Cs$_{2}$RbKF$_{4}$ (space group P2/m); DFT (r2SCAN); cell volume per atom: 23.8 Å3/atom
alpha-LiAlO$_{2}$ (space group R$\bar{3}$m), temperature: 300; DFT (r2SCAN); c-axis lattice thermal conductivity at room temperature from the Boltzmann transport equation with r2SCAN: 10.86 W/m·K [lab value: LiAlO2 (P41212): thermal conductivity 13.5 W/(m K) (300 K, experimental value quoted from Ortiz et al.)]
TaPd$_{2}$Se$_{3}$ (space group P2$_{1}$/m); r²SCAN+rVV10; electronic density of states N(E$_{F}$) with SO coupling: 0.42 per eV per atom
Sr$_{2}$ZrTcO$_{6}$ (space group P4/mmm); DFT (r2SCAN); energy above the ground-state hull: 41 meV atom⁻¹; cohesion energy: 6.23 eV per atom; mass per unit volume: 5.72 g/cm3